How well do first-principles methods describe CsCl-type CsBr (Pm-3m)?

Electronic dielectric constant. Experiment gives 2.8 (CsCl type, infrared reflectivity oscillator fit) and 2.78 (CsCl structure, 290 K). Calculations give 2.96 with HSE06+D3, 2.89 with r2SCAN, on the r2SCAN+D4 structure, 3.19 with DFT-PBEsol, 2.8 with PBE0, 2.78 with r2SCAN0, 2.864 with DFT-r2SCAN, 2.8 with DFT-HSE06, 2.926 with DFT-PBE, 3.38 with DFT (LDA), 2.75 with BLYP, 2.95 with r2SCAN, on the r2SCAN+rVV10 structure, 2.71 with revPBE, 2.91 with r2SCAN+D3 and 2.68 with B3LYP.

Entropy at 300 K. In the lab it is 117 J/(mol K) (standard entropy, cubic), 113.1 J/(mol K) (standard entropy, 298.15 K, evaluated compilation) and 113.5 J/(mol K) (standard entropy, 298 K). Calculations give 114.2 J/(K mol CsBr) with DFT-PBEsol, 115.2 J/(K mol CsBr) with PET-OMAD-S (machine-learned potential), 113.8 J/(K mol CsBr) with DFT-r2SCAN and 108.3 J/(K mol CsBr) with DFT (LDA).

Debye temperature. In the lab it is 123 K (CsCl structure, 298 K, from Debye-Waller factors, X-ray/neutron diffraction or Mossbauer), 144 K (calorimetric, approximate high-temperature limit) and 151 K (CsCl type, 298 K). Calculations give 126 K with DFT-HSE06, 141.5 K with DFT-r2SCAN, 119.6 K with DFT-PBE, 80 K with RPBE, 149 K with HSE06+D3, 112 K with B3LYP, 140.7 K with DFT-PBEsol, 148 K with vdW-DF-cx, 127 K with PBE0, 148 K with optB88-vdW, 158 K with DFT (LDA), 119 K with AM05, 148.4 K with WC and 153 K with r2SCAN+rVV10.